Experimental results

[experimental] RbOs2O6 (beta-pyrochlore, Fd-3m, Z = 8, 300 K, structural refinement): cell volume V = 1035 Å³
[experimental] Mg(BH4)2 (P42nm, Z = 2, synchrotron powder X-ray diffraction): cell volume V = 182 Å³
[experimental] KI (Fm-3m, Z = 4, starting material, X-ray diffraction): cell volume V = 352.8 Å³
[experimental] Pr3Sn13Rh4 (Pm-3n, Z = 2, diffraction): cell volume V = 912.1 Å³
[experimental] BaY2Si3O10 (P21/m, 32 atoms per cell, 293 K, diffraction): cell volume V = 432.3 Å³
[experimental] BaAlBO3F2 (P63/m, 16 atoms per cell, diffraction): cell volume V = 194 Å³
[experimental] Co2MnGe (L2_1 Heusler, Fm-3m, 16 atoms per cell, bulk): cell volume V = 189.4 Å³
[experimental] KNiF3 (cubic perovskite, Pm-3m, Z = 1): cell volume V = 64.72 Å³
[experimental] SiC (6H, P63mc, Z = 6, 298 K): cell volume V = 124.2 Å³
[experimental] RbPH2O4 (P21/c, Z = 4, diffraction): cell volume V = 438.1 Å³
[experimental] Ba2MgB2O6 (R-3m, hexagonal axes, Z = 3, diffraction): cell volume V = 408.4 Å³
[experimental] CaTl3 (Pm-3m, Z = 1, diffraction): cell volume V = 110.2 Å³